Formula & Symmetry & Method & Standard entropy at 298.15 K [J/(mol K)] & measured \\
\hline
CaMg$_{2}$As$_{2}$ & P$\bar{3}$m1 & DFT-PBEsol & 153.95 & - \\
WP & P$\bar{6}$m2 & PET-OMAD-S (machine-learned potential) & 47.92 & - \\
wurtzite CdSe & P63mc & PET-OMAD-S (machine-learned potential) & 87.02 & standard entropy = 85.6 J/(mol K) (α, 298.15 K, second-law evaluation, uncertainty 5, Knudsen effusion vapour pressure) \\
CaZn$_{2}$As$_{2}$ & P$\bar{3}$m1 & DFT-PBEsol & 177.75 & - \\
ScAu$_{2}$ & I4/mmm & PET-OMAD-S (machine-learned potential) & 122.16 & - \\
hexagonal Ag2O & P-3m1 & PET-OMAD-S (machine-learned potential) & 105.06 & Ag2O (Pn-3m): standard entropy = 121.3 J/(mol K) (298.15 K, evaluated compilation) \\
LiTaO$_{3}$ & P6$_{3}$22 & DFT-PBEsol & 84.70 & LiTaO3 (hexagonal, R3c): standard entropy = 90 J/(mol K) (298 K) \\
BeZnS$_{2}$ & R3m & PET-OMAD-S (machine-learned potential) & 88.48 & - \\